Measured properties

composition	unit cell volume (experimental) [Å³]
NiAs (niccolite, P63/mmc, 4 atoms per cell)	56.61
Pr5Co2B6 (R-3m, hexagonal axes, 39 atoms per cell, diffraction)	637.5
Co2MnAl (Fm-3m, Z = 4, bulk)	190.7
Tb(OH)3 (hexagonal, P63/m, Z = 2)	124.2